Computed values

Cs2GaVF6 (R-3m)
functional: r2SCAN+U
magnetisation μ0M: 0.13 T

K3Ce3TiSe8 (R-3m)
functional: r2SCAN+rVV10
magnetisation μ0M: 0.074 T
spin polarization of the density of states at the Fermi level: 89 %

Ba3ScPu2O9 (P3m1)
functional: r2SCAN+U
magnetisation μ0M: 0.049 T

HfCrP (P-62m)
functional: DFT (r2SCAN)
magnetisation μ0M: 0.56 T
spin polarization of the density of states at the Fermi level: 28 %

Y2Ag2Al (Immm)
functional: DFT (r2SCAN)
magnetisation μ0M: 0.048 T
spin polarization of the density of states at the Fermi level: 1 %

RuZn2 (I41/amd)
functional: DFT (r2SCAN)
magnetisation μ0M: 0.27 T
spin polarization of the density of states at the Fermi level: -11 %

Ag3RhF7 (Cm)
functional: DFT (r2SCAN)
magnetisation μ0M: 0.076 T
spin polarization of the density of states at the Fermi level: -97 %

MnFeRh6 (P4/mmm)
functional: DFT (r2SCAN)
magnetisation μ0M: 0.058 T
spin polarization of the density of states at the Fermi level: -22 %

NiRhIr (C2/m)
functional: DFT (r2SCAN)
magnetisation μ0M: 0.31 T
spin polarization of the density of states at the Fermi level: -10 %

UTi3S8 (C2/m)
functional: r2SCAN+rVV10
magnetisation μ0M: 0.090 T
spin polarization of the density of states at the Fermi level: 95 %

Na2V3O7 (P-3)
functional: r2SCAN+U
magnetisation μ0M: 0.22 T

Rb2Mn2USe6 (C2/m)
functional: r2SCAN+rVV10
magnetisation μ0M: 0.37 T
spin polarization of the density of states at the Fermi level: 100 %

Na3PaF7 (Cm)
functional: DFT (r2SCAN)
magnetisation μ0M: 0.069 T

Ca5Ge3H (I4/mcm)
functional: DFT (r2SCAN)
magnetisation μ0M: 0.050 T
spin polarization of the density of states at the Fermi level: -42 %

LaHfAu2Ga2 (P-6m2)
functional: DFT (r2SCAN)
magnetisation μ0M: 0.069 T
spin polarization of the density of states at the Fermi level: 18 %

NbMnFeAl (F-43m)
functional: DFT (r2SCAN)
magnetisation μ0M: 1.00 T
spin polarization of the density of states at the Fermi level: 39 %

FeNi2Pd6 (P-3)
functional: DFT (r2SCAN)
magnetisation μ0M: 0.65 T
spin polarization of the density of states at the Fermi level: -63 %

CuCr4SnSe8 (F-43m)
functional: DFT (r2SCAN)
magnetisation μ0M: 0.45 T
spin polarization of the density of states at the Fermi level: 58 %

Ba3PaF10 (Cmcm)
functional: DFT (r2SCAN)
magnetisation μ0M: 0.049 T

Ti6MnAs2 (P-62m)
functional: DFT (r2SCAN)
magnetisation μ0M: 0.29 T
spin polarization of the density of states at the Fermi level: 8 %

Sr2CoFeO6 (I4/mmm)
functional: r2SCAN+U
magnetisation μ0M: 0.72 T
spin polarization of the density of states at the Fermi level: 64 %
experiment: SrFe0.5Co0.5O3 (alloy, Pm-3m): saturation moment per atom 0.6 μB

CeS2 (Pnma)
functional: DFT (r2SCAN)
magnetisation μ0M: 0.17 T
spin polarization of the density of states at the Fermi level: 97 %

Sc6Mg3O (R-3m)
functional: DFT (r2SCAN)
magnetisation μ0M: 0.24 T
spin polarization of the density of states at the Fermi level: -14 %

Fe2RhPt2 (C2/m)
functional: DFT (r2SCAN)
magnetisation μ0M: 1.34 T
spin polarization of the density of states at the Fermi level: -48 %